DFT results

[r2SCAN+U] Co3Fe6Ga3O16 (cobalt iron gallium oxide) [Pm, #6]: formation energy = -1.72 eV/atom
[r2SCAN meta-GGA] Ag2ScInS4 [R-3m]: density = 5.32 g/cm³, energy above competing phases = 33 meV/atom, cohesive energy = 3.97 eV/atom
[vdW-DF] HfWO5 [I4mm] (remark: doubtful): hole mass (harmonic mean over directions) = 1.682 m_e
[r2SCAN+rVV10] CsCl-type AgCl: volume = 19.1 Å³/atom; vs measured: AgCl (Fm-3m): volume = 21.33 Å³/atom (diffraction)
[r2SCAN+rVV10] AgHgSbSeS2 [Cmc21]: density = 6.40 g/cm³, cohesive energy = 2.78 eV/atom
[r2SCAN meta-GGA] TmPt2Si2 (thulium platinum silicide) [I4/mmm, #139]: formation energy = -1.07 eV/atom
[r2SCAN+rVV10] Na2W4O13 (sodium tungsten oxide) [P-1, #2]: bulk modulus = 68 GPa
[r2SCAN+rVV10] CsCuMg2Te3 (cesium copper magnesium telluride) [Ama2, #40] (remark: without LO-TO splitting): highest zone-center phonon frequency = 313 cm-1
[GFN1-xTB (tight binding)] Pt-Li compound Pt7Li [Fm-3m, #225]: volume = 15.6 Å³/atom; vs measured: volume = 14.41 Å³/atom (diffraction)
[PW91] γ-AlTi [P4/mmm, #123], periodic 1/1 multilayer: density of states within about 0.4 eV of the Fermi level = 0.894 states/eV per atom, Drude plasma energy (mean over directions) = 4.820 eV, Drude plasma energy (in the basal plane) = 4.992 eV, Drude plasma energy (along c) = 4.457 eV, resistivity times mean free path, ρλ (mean over directions) = 8.879 10⁻¹⁶ Ω m², resistivity times mean free path, ρλ (in the basal plane) = 8.273 10⁻¹⁶ Ω m²
[DFT (PBEsol)] Y3LuNi4Sb4 (yttrium lutetium nickel antimonide) [P-43m, #215]: volume = 20.3 Å³/atom
[AMSET (r2SCAN's bands fitted to HSE06's, with spin-orbit coupling)] Li6BeO4 [Cmcm], temperature: 300, bands: hse06, carriers: holes, doping: 19: mobility of holes at 300 K by AMSET = 15 cm²/(V s), mobility of holes at 300 K by AMSET along the second-best axis = 11 cm²/(V s), share of polar phonons in the pure crystal's scattering of holes at 300 K = 84 %, rate at which polar phonons scatter holes in the pure crystal at 300 K = 38.4 per ps, mobility with 10¹⁹ holes per cm³ at 300 K by AMSET = 7 cm²/(V s), conductivity with 10¹⁹ holes per cm³ at 300 K by AMSET = 11 S/cm